Simulation summary

Formula & Symmetry & Case & Method & Remark & Result & observed \\
\hline
ordered SrTe0.5Se0.5 & P4/mmm & - & PBEsol & - & S-wave velocity of the polycrystalline material 2.278 km/s; Debye temperature from elastic constants 234.1 K & - \\
LiSi2P3 & Imm2 & - & PBEsol, at 300 K with vibrations & - & mean atomic volume at T = 300 K from the PBEsol functional with lattice vibrations 18.95 A^3/atom & - \\
cubic Rb3Sb & - & - & PBEsol & doubtful & mean high-frequency relative permittivity 7.545; directionally averaged long-wavelength refractive index 2.747 & - \\
molybdenum zinc nitride Mo2ZnN & P63/mmc & - & PBE & - & formation energy from the elements -0.10 eV atom⁻¹ & - \\
LiGdBi intermetallic & Pnma & - & HSE06 & - & calculated energy gap 0.00 eV & - \\
samarium bismuth vanadium oxide SmBiV2O8 & I-4 & - & r2SCAN & - & high-frequency dielectric constant 5.49; lowest optical phonon frequency 65 cm^-1; top of the phonon spectrum at Γ with the LO–TO correction applied 904 cm^-1; negative-permittivity bandwidth in the 770–1250 cm⁻¹ range 94 cm^-1 & - \\
lithium niobium oxide Li3NbO4 & Pmmn & - & LDA & - & density 3.70 g/cm³ & - \\
NiGa intermetallic & P6/mmm & - & r2SCAN & - & total magnetic moment per atom 0.00 μ_B/atom & - \\
NaN3 & R-3m & +2% uniaxial strain along [0001] & r2SCAN & - & hole effective mass (harmonic mean over directions) 2.151 m_0; ΔE vs. the undeformed cell 1.696 meV/atom; uniaxial normal stress (compression negative) 1.849 GPa & - \\
MgTe & F-43m & - & PBE+D3 & - & hole effective mass (harmonic mean over directions) 0.422 m_0 & - \\
AgSbBr4 & P2/c & - & HSE06 & - & calculated min. direct gap 2.92 eV & - \\
tantalum telluride Ta3Te4 & P63/m & - & r2SCAN+rVV10 & - & majority-minus-minority spin polarisation of the current 0.0 %; rms Fermi velocity 2.92 10⁵ m/s; smallest principal plasma frequency 0.63 eV; ρλ product 41.1 10⁻¹⁶ Ω m²; resistivity × electron MFP, best axis 15.0 10⁻¹⁶ Ω m²; resistivity scaling figure of merit ρ0 × λ (worst axis) 307.1 10⁻¹⁶ Ω m² & - \\
Tl & P63/mmc & at 2 GPa & r2SCAN & - & a-axis lattice constant 3.494 angstrom; c-axis length 5.411 angstrom; density 11.86 g/cm³; ⟨dNN⟩ 3.375 angstrom; minimum distance from Tl to its nearest neighbors 3.375 angstrom; maximum first-shell Tl–neighbour separation r_max 3.494 angstrom & Tl (α, hexagonal, P63/mmc) at ambient pressure: a = 3.456, c = 5.525 Å, density = 11.85 g/cm³ (293 K) \\
ZrTi2Ta intermetallic & C2/m & - & r2SCAN & - & largest site-resolved magnetic moment 0.71 μB; Js 0.26 T; spin polarization ratio at the Fermi energy (absolute value) 15 %; energy by which FM order is favored over the best competing order 4.8 meV per magnetic atom & - \\
scandium tantalum oxide ScTaO4 & Pnc2 & - & r2SCAN & - & lowest q = 0 optical phonon frequency ν_opt (minus sign if imaginary) 137.6 cm^-1 & - \\
NiPtAl intermetallic & I4mm & - & PET-OMat-S (machine-learned potential) & - & lowest q = 0 optical phonon frequency ν_opt (minus sign if imaginary) 126.1 cm^-1 & - \\
α-GeSe & - & 2D slab, 2 monolayers & rev-vdW-DF2 & - & surface electron affinity 3.73 eV & GeSe (Pnma): surface electron affinity = 4.27 eV (ionisation energy less the band gap) \\
Ba4Se3O & Pm-3m & - & PBE & - & formation energy from the elements -2.01 eV atom⁻¹ & - \\
B2 NaF & - & - & r2SCAN+rVV10 & - & total magnetic moment per atom 0.00 μ_B/atom & - \\
TaRhCu2 intermetallic & P4/mmm & - & PBEsol & - & formation energy from the elements -0.01 eV atom⁻¹ & - \\
YSr2SbO6 & Fm-3m & - & HSE06 & - & total magnetic moment per atom 0.00 μ_B/atom & - \\
SbO2F & P21/c & - & PBEsol & - & total magnetic moment per atom 0.00 μ_B/atom & - \\
ZrPd2 intermetallic & I4/mmm & - & a learned potential, on a structure that the potential relaxed and DFT didn't & - & MLIP-relaxed volume (no DFT relaxation) 16.74 A^3/atom; MLIP formation energy (MLIP-relaxed structure, no DFT relaxation) -0.822 eV atom⁻¹; energy relative to competing phases from a machine-learning potential, on a geometry optimized with the potential but not with DFT 7 meV/atom & - \\
Ba2OTe & R-3m & - & r2SCAN & - & formation energy from the elements -2.22 eV atom⁻¹ & - \\
solid solution of 40 mol% AlSb in GaSb, Be-doped at a level of 10^18.85 cm⁻³, grown under hydrogen (10^−3 bar, 400 °C, anion share 0.85) and thermally annealed at 350 °C & - & - & r2SCAN & - & log10 of the hole concentration in cm⁻³ 18.85; acceptor level EA 0.0177 eV; thermodynamic supersaturation -0.393 eV & - \\
zirconium bismuth selenide Zr5Bi3Se & P63/mcm & nonmagnetic calculation & r2SCAN & - & density 9.44 g/cm³; cohesive energy (E_coh) 4.87 eV atom⁻¹; DOS at the Fermi level 0.564 per eV per atom & - \\
BiVO4 & Cmcm & - & PBE & - & density 5.36 g/cm³; energy relative to competing phases 29 meV/atom; cohesive energy (E_coh) 5.35 eV atom⁻¹ & BiVO4 (pucherite, Pbcn): density = 6.69 g/cm³ \\
titanium tin sulfide TiSn2S6 & C2/m & 2D slab, 1-layer & AM05 & - & surface ionization potential (IP) 6.28 eV & - \\
Ca3AsCl3 & Pm-3m & lattice fixed to that of Ca3PCl3 & PBEsol & - & modulus of rigidity (Hill average) 29.07 GPa; aggregate Young's modulus Y (VRH) 72.40 GPa; C11 114.0 GPa; C12 14.05 GPa; C44 19.90 GPa & - \\
magnesium gallium sulfide MgGa2S4 & I-4 & - & an optimally tuned hybrid (PBE-based) & - & optimally tuned short-range exact-exchange fraction 32.0 %; Wannier function spread (tuning orbital) 1.93 Å² & - \\
TaTiCN & P4/mmm & - & LDA & - & lowest q = 0 optical phonon frequency ν_opt (minus sign if imaginary) 222.1 cm^-1 & - \\
Ru4SnSi3 & R3 & no spin & r2SCAN & - & B0 200 GPa & - \\